HSE06 gives S vacancy in Sr3Te2S (I4/mmm) (remark: further charges may be stable) a (2+/+) defect level above the top of the valence band of 1.35 eV, a (2+/+) defect level below the bottom of the conduction band of 1.15 eV, a (+/0) defect level above the top of the valence band of 2.21 eV and a (+/0) defect level below the bottom of the conduction band of 0.30 eV.
r²SCAN+U predicts that SrLaCrO4 (I4mm, No. 107) has an energy above the ground-state hull of 0.0 meV atom⁻¹ and a theoretical density of 6.11 g/cm^3.
HSE06 gives Dy2ZrS5 (Pnma, No. 62) (remark: 4f levels left out) a calculated band-gap energy of 2.01 eV.
r²SCAN shifted to the HSE06 gap + SOC predicts that Cs3LaAc2Te6 (C2/m, No. 12) has a n(0) of 2.34, a clamped-ion dielectric permittivity ε(∞) of 5.46, a refractive index n (λ = 589 nm) of 2.58, a long-wavelength birefringence of 0.099, a birefringence value (Δn) at λ = 589 nm of 0.174 and a photon energy at which the direct absorption coefficient reaches 1 μm⁻¹ of 2.52 eV.
r²SCAN+rVV10 predicts that CuSnSbS4 (P4122) has a mean atomic volume of 21.5 Å³/atom.
r²SCAN+rVV10 with HSE06 band edges gives N vacancy in C2H4K2N2O5 (P21/c) (site 4e at 0.26 0.51 0.52, in equilibrium with the phases into which the crystal would decompose) a formation energy at the VBM for charge state +1 of -1.48 eV, a formation energy at the VBM for charge state 0 of 0.14 eV and a formation energy at the VBM for charge state -1 of 3.96 eV.
r²SCAN+rVV10 gives KCeGeSe4 (P2_1, No. 4) a magnetization M of 0.14 Bohr magnetons per atom.
r2SCAN gives Rb6O(PO4)Cl (F-43m) a calculated band-gap energy of 2.17 eV.
r2SCAN gives YBO3 (Cmcm) a bulk modulus K of 176 GPa. Measurements on YBO3 (monoclinic pseudo-vaterite, C2/c) find a bulk modulus of 164 GPa (high-pressure powder XRD).
HSE06+BSE predicts that NaYRuH6 (F-43m) (-1.6% biaxial strain in the (111) plane) has a lowest bright exciton energy of 3.593 eV and an index of refraction n at a wavelength of 589 nm accounting for electron-hole attraction of 2.376.
r2SCAN gives Sc2BiS (R3m, No. 160) a free-carrier plasma frequency of 3.45 eV, an rms electron group velocity at EF of 3.70 ×10⁵ m/s, a λ × ρ0 of 15.8 ×10⁻¹⁶ Ω m², a lowest plasma frequency ωp of 2.40 eV, a max. plasma freq. of 3.87 eV and a ρ0λ along the best axis of 12.7 ×10⁻¹⁶ Ω m².
PBEsol predicts that BaFeRhP2 (I-4m2) (-0.5% uniaxial strain along [001]) (remark: without LO-TO splitting) has a highest optical phonon frequency at Γ of 405 cm⁻¹.
r2SCAN predicts that Sr2ScF7 (P2_1/c, No. 14) (temp. 300 K) has a phonon thermal conductivity in the a direction inside one 100 nm grain of 1.5 W/(m·K), a lattice thermal conductivity along the b axis within a single 100 nm grain of 1.5 W/(m·K) and an intragrain lattice thermal conductivity along c for a grain size of 100 nm of 1.6 W/(m·K).
r2SCAN predicts that KBeF3 (P212121) has a me* of 0.62 m_e.
r2SCAN predicts that Bi2CuPtO6 (P2_1/c, No. 14) (remark: may be too low, without LO-TO splitting) has a highest lattice vibrational frequency of 649 cm⁻¹.
r²SCAN+rVV10 predicts that HgAuAsS3 (Cc, No. 9) has a mean atomic volume of 22.9 Å³/atom.
r2SCAN predicts that HgCd3F8 (Pm-3m, No. 221) has an energy spacing of the two uppermost valence bands of 0.05 eV.
SG4 gives BaMgRh2N2 (P4/mmm, No. 123) a formation energy of -0.11 eV atom⁻¹.
PET-OMat-S (machine-learned potential) predicts that AgYTe2 (R3m, No. 160) has a lowest zone-centre optic mode frequency (negative when imaginary) of 22.36 cm⁻¹.
PBEsol gives TiPdRhGa (I-4m2) (remark: doubtful) a phonon-limited basal-plane resistivity at 300 K of 73.07 micro-ohm cm, a phonon-limited electrical resistivity ρc at 300 K of 21.21 micro-ohm cm, an e-ph coupling constant of 0.138 and an average distance an electron travels between collisions at 300 K of 10.37 nm.
r²SCAN+rVV10 shifted to the HSE06 gap predicts that PdIrSe6 (P-1, No. 2) has a RI at 589 nm (close to the ab-plane normal) of 3.30, a refractive index at 589 nm in a direction 38° from the b axis of 4.01 and a n (λ = 589 nm, E at 40° to a) of 4.25.
r²SCAN+U gives Ca2FeRhO6 (P-1, No. 2) a Fe 3d electron count per atom (filled states) of 5.7, an iron 3d band centre (filled states only, Fermi level at zero) of -6.05 eV, a Rh 4d electron count per atom (filled states) of 6.7, a rhodium 4d band centre (filled states only, Fermi level at zero) of -4.29 eV, an O 2p electron count per atom (filled states) of 5.1 and an oxygen 2p band centre (filled states only, Fermi level at zero) of -3.12 eV.
r2SCAN predicts that Na2AgAs2 (C2/m, No. 12) has a magnetization M of 0.00 Bohr magnetons per atom.
r2SCAN gives Mn2RuZnN (P4/mmm) an average partial charge on manganese by Bader partitioning of 0.81 e, an average partial charge on ruthenium by Bader partitioning of -0.10 e, an average partial charge on zinc by Bader partitioning of -0.03 e and an average partial charge on nitrogen by Bader partitioning of -1.48 e.
PBEsol gives GaAl3Sb3As (Pmm2, No. 25) ((100)-plane biaxial strain: +1.5%, cell clamped out of plane) a lowest zone-centre optic mode frequency (negative when imaginary) of 59.36 cm⁻¹.
r²SCAN+rVV10 predicts that Pb5S2Br6 (C2/m, No. 12) has a formation energy of -0.93 eV atom⁻¹.
r2SCAN gives YRhIr2B2 (Cmmm) a D(EF) of 0.32 per eV per atom.
r²SCAN+rVV10 and r²SCAN gives Mg2TeS (I-42d) an electron Fröhlich coupling constant of 0.673, an Eb (electron polaron) of 30 meV, a polaron-renormalized electron effective mass of 0.26 m_e and an average LO phonon energy of 44 meV.
r²SCAN+rVV10 gives SrCa4Te5 (I4/mmm, No. 139) (temp. 300 K) a phonon thermal conductivity in the a direction inside one 100 nm grain of 5.2 W/(m·K), a lattice thermal conductivity along the b axis within a single 100 nm grain of 5.2 W/(m·K) and an intragrain lattice thermal conductivity along c for a grain size of 100 nm of 2.6 W/(m·K).
r²SCAN+rVV10 gives BaAsSe3 (P2_1/c, No. 14) a bulk modulus K of 28 GPa.
MS-B86bl predicts that the (100) surface of SrMgAg5 (I-4m2) (7.2 Å film) has a calculated band-gap energy of 0.00 eV.
HSE06 gives Hg7P6Br4 (P2_1/c, No. 14) a calculated band-gap energy of 2.34 eV.